Calculations on infinite-layer CaCuO₂ with LDA yield an average DOS within approximately ±0.2 eV of the Fermi level of 0.173 states/eV per atom and a mean Fermi velocity ⟨v_F⟩ of 6.751 10⁵ m/s.
Calculations on SiB3N3H4 in Cm with HSE06 yield a calculated direct gap E_g^dir of 5.94 eV.
With PBE, we obtain for GaAl₂As₂Sb in I4̄m2 a reciprocal of the direction-averaged inverse hole effective mass of 0.137 m0.
Calculations on Ge₂Bi₂SeTe₄ in Cm (ε_biax = +1% in the (001) plane) with PBEsol (remark: doubtful: the gap is so narrow that the bands may be inverted) yield a reciprocal of the direction-averaged inverse hole effective mass of 0.112 m0.
Calculations on CsSr₂Nb₃O₁₀ in P4/mmm with r²SCAN yield a crystal density of 5.17 g/cc, an E_compound − E_competing phases of -13 meV atom⁻¹ and a cohesion energy of 6.32 eV atom⁻¹.
Calculations on rock-salt BaTe in Fm-3m (+1.5% uniaxial strain along [001]) with GW (G0W0 from PBE) yield a calculated band gap of 2.5 eV.
Calculations on zinc-blende GaAs in F4̄3m (uniaxially strained by +1.2% along [110]) with GFN1-xTB (tight binding) (remark: without LO-TO splitting) yield a highest-frequency Γ mode without LO–TO splitting of 213 1/cm. Experimentally, unstrained GaAs (F-43m) has a highest zone-centre phonon of 267.5 cm⁻¹ (zone-centre TO phonon).
With r2SCAN+rVV10, we obtain for GeBr in P3̄m1 a calculated direct gap E_g^dir of 0.41 eV.
Calculations on Ga₂AlP₂As in I4̄m2 with PET-OMAD-S (machine-learned potential) yield a Hill shear modulus of 42.06 GPa, a Hill-averaged Young's modulus of 106.2 GPa, an elastic constant C11 of 138.8 GPa, an elastic constant C12 of 29.71 GPa, an elastic constant C13 of 56.11 GPa and an elastic constant C33 of 111.2 GPa.
Calculations on CaV2O6 in I4/mmm with r2SCAN, of the electrons alone, at long wavelengths yield a RI of 2.221 and an optical birefringence of 0.540.
With PBEsol, we obtain for CdZn₂Se₃ in I4̄m2 a crystal density of 5.481 g/cc, an average distance from each atom to its closest neighbor of 2.480 Å, a length of lattice vector a of 4.077 Å and an avg. NN distance at the Cd site (4 neighbors) of 2.618 Å.
With r2SCAN+rVV10, we obtain for Li₃Ca₂SbO₆ in C2/m a cell volume per atom of 11 Å3/atom.
With LDA, we obtain for Au₂PdSn in P6̄m2 a cell volume per atom of 20 Å3/atom.
With PBEsol, we obtain for GaAl₂P₃ in P3m1 an elastic constant C33 of 168.7 GPa, an elastic constant C44 of 42.16 GPa, a ν (Hill average) of 0.265, a H_V (empirical estimate) of 7.235 GPa, a speed of sound (longitudinal, polycrystalline) of 7.134 km s⁻¹ and a polycrystalline transverse sound velocity of 4.034 km s⁻¹.
With LAK, we obtain for antiperovskite Sr3NSb in Pm-3m a calculated band gap of 0.5 eV. Experiment gives Sr3NSb (Pm-3m) a band gap of 1.15 eV (powder, diffuse reflectance).
Calculations on LaNiP in P6₃/mmc with PBE yield a cell volume per atom of 19 Å3/atom.